## Ta3N5 [Cmcm], Ru on Ta's site, site 8f at 0 0.13 0.56
r²SCAN with HSE06 band edges results
photoluminescence linewidth at 300 K for recombination of a valence-band hole with the defect in charge state -1: 0.43 eV

## TiSe₂ [P6₃mc], under 2 GPa pressure
HSE06+D3(BJ) results
theoretical electronic band gap: 0.00 eV
measured: TiSe2 (1T, normal (undistorted) phase, P-3m1) at ambient pressure: band gap 0.08 eV (single crystal, ARPES)

## Ba₂PtGa₃ [Pmm2]
r2SCAN results
net magnetization: 0.00 μ_B/atom

## Ba2TeSe5 [Cm]
HSE06 + spin-orbit coupling results
σ/τ (undoped, 600 K): 0.00048 ×10¹⁸ per Ω m s
σ/τ (undoped, 900 K): 0.024 ×10¹⁸ per Ω m s